{"formula": "Bi4(GeO4)3 (I-43d, Z = 4)", "source": "experimental", "unit cell volume [Å³]": 1160}
{"formula": "U3Ni3Sn4 (Y3Au3Sb4 type, I-43d, 40 atoms per cell, polycrystal, powder X-ray diffraction)", "source": "experimental", "unit cell volume [Å³]": 825}
{"formula": "LaF3 (P-3c1, Z = 6, diffraction)", "source": "experimental", "unit cell volume [Å³]": 329}
{"formula": "P4N4Cl8 (tetragonal, P42/n, Z = 2)", "source": "experimental", "unit cell volume [Å³]": 699}
{"formula": "NiH12Br2O14 (P-3, Z = 1, diffraction)", "source": "experimental", "unit cell volume [Å³]": 291}
{"formula": "BaNiH10C6O11 (Cc, 116 atoms per cell, 294 K, diffraction)", "source": "experimental", "unit cell volume [Å³]": 1200}
{"formula": "SmCoAsO (tetragonal 1111 type, P4/nmm, Z = 2, 300 K, powder XRD)", "source": "experimental", "unit cell volume [Å³]": 129}
{"formula": "NiAl (B2, Pm-3m, Z = 1)", "source": "experimental", "unit cell volume [Å³]": 24}